Computed values

Formula, Space group, System, expt., Method, Remark, Result
Zn5Pd6Ca, No. 65, -, -, r2SCAN, -, unscreened free-carrier plasma energy ħω_p 5.59 eV; smallest principal Drude plasma energy ħω_p 4.66 eV; position of the lowest plasmon resonance 11.32 eV; plasmonic figure of merit −ε′/ε″ at 633 nm 0.61; opaque-surface solar absorptance α_sol 35 %; visible transmittance T_vis at a film thickness of 10 nm 37 %
Au6Sr12N, No. 148, -, -, r2SCAN, -, volume per atom 35.3 A^3/atom
Ti2CeO5, No. 2, -, -, r²SCAN+U, -, calculated electronic band gap 0.42 eV
Al2TlRbCl8, No. 148, -, -, r²SCAN shifted to the HSE06 gap+SOC, -, zero-frequency electronic refractive index 1.69; optical permittivity ε_opt 2.87; optical constant n at 589 nm 1.72; birefringence in the long-wavelength limit 0.007; birefringence (λ = 589 nm) 0.008; Abbe number 38
Ba3YTe4, P2/c, -, -, r²SCAN+rVV10, -, resistivity–mean free path product along the worst axis 44.1 ×10⁻¹⁶ Ω m²
NiPtB2, No. 31, -, -, optB86b-vdW, -, DOS within ~0.2 eV of EF 0.378 states/eV per atom
SrAg5 (10-10) [P6/mmm] deposited on Pr2O2S (0001) [P-3m1], -, -, -, r²SCAN+rVV10, this method failed a lab check: work of separation, work of separation per unit area 0.804 J m-2
Cu3Sc3SiSe8, P-4, -, -, r2SCAN, without LO-TO splitting, highest Γ-point phonon frequency 407 cm^-1
(La2O3)0.77(Lu2O3)0.23 glass, -, -, -, r²SCAN+rVV10, a learned potential made the glass; this method failed its lab check; its conductivities tend to be low, 100 K thermal conductivity by the Allen-Feldman (AF) method 0.436 W/(m K); 150 K thermal conductivity by the Allen-Feldman (AF) method 0.558 W/(m K); 200 K thermal conductivity by the Allen-Feldman (AF) method 0.633 W/(m K); 250 K thermal conductivity by the Allen-Feldman (AF) method 0.680 W/(m K); 400 K thermal conductivity by the Allen-Feldman (AF) method 0.746 W/(m K); 500 K thermal conductivity by the Allen-Feldman (AF) method 0.764 W/(m K)
GaSr8Ge2, No. 12, -, -, r2SCAN, -, magnetization M 0.00 Bohr magnetons per atom
ordered Cr2Mn3Al0.5In0.5, No. 123, superlattice period 1 + 1, -, M06-SX, -, calculated electronic band gap 0.00 eV
NbWAsP, Imm2, -, -, PBEsol, -, isotropic Poisson ratio (VRH) 0.271; longitudinal sound speed in the polycrystalline material 5.997 km s⁻¹; shear sound speed (polycrystalline) 3.359 km s⁻¹; Debye temperature derived from elastic moduli 444.7 K
ordered Mg0.25Cd0.75O, No. 215, +1.5% [110] uniaxial strain, -, HSE06, -, frequency of the lowest Γ-point optical mode (negative values denote imaginary frequencies) 85.45 cm^-1
perovskite CrTmO3, -, -, "band gap = 3.29 eV (powder, UV-Vis diffuse reflectance)", HSE06, 4f levels left out, calculated smallest direct gap 4.52 eV
C10H7ClN2O2, P21, -, -, r²SCAN+rVV10, -, n(C 2p) per atom summed over filled states 2.5; VBM-referenced center of mass of the occupied C 2p partial DOS -5.58 eV; n(H 1s) per atom summed over filled states 0.6; VBM-referenced center of mass of the occupied H 1s partial DOS -5.95 eV; n(O 2p) per atom summed over filled states 4.6; VBM-referenced center of mass of the occupied O 2p partial DOS -3.80 eV
Al2InMgBa, No. 44, "(0 1 3) surface plane, terminated by a half layer of Mg, with Al beneath", -, r2SCAN, -, workfunction 3.44 eV
SnInPt2Ba, No. 11, -, -, r2SCAN, -, Ba 5d projected DOS at the Fermi level (states/eV per Ba atom) 0.61; Pt 5d projected DOS at the Fermi level (states/eV per Pt atom) 0.27; In 5s projected DOS at the Fermi level (states/eV per In atom) 0.053; In 5p projected DOS at the Fermi level (states/eV per In atom) 0.73; Sn 5s projected DOS at the Fermi level (states/eV per Sn atom) 0.068; Sn 5p projected DOS at the Fermi level (states/eV per Sn atom) 0.56
Zn6TlRb3O8, No. 4, -, -, r2SCAN, -, formation enthalpy -1.46 eV atom⁻¹
NbV3Mo4, P4/mmm, -, -, r2SCAN, -, volume per atom 14.9 A^3/atom
RbTl(HF2)2, I422, -, -, r²SCAN shifted to the HSE06 gap, -, zero-frequency electronic refractive index 1.57; optical permittivity ε_opt 2.47; optical constant n at 589 nm 1.59; birefringence in the long-wavelength limit 0.007; birefringence (λ = 589 nm) 0.007; Abbe number 44
Cu6Au5Zn, Immm, -, -, r2SCAN, -, N(EF) including spin-orbit coupling 0.28 per eV per atom
MgMnHfS4, Imma, -, -, r2SCAN, -, magnitude of the Mn spin magnetic moment with spin-orbit coupling 4.33 Bohr magnetons
PdS2Cl6, No. 2, (0 1 -2) surface plane, -, r²SCAN+rVV10, -, surface energy 0.16 J m-2
PdNiZr2, No. 38, -, -, r2SCAN, -, calculated electronic band gap 0.00 eV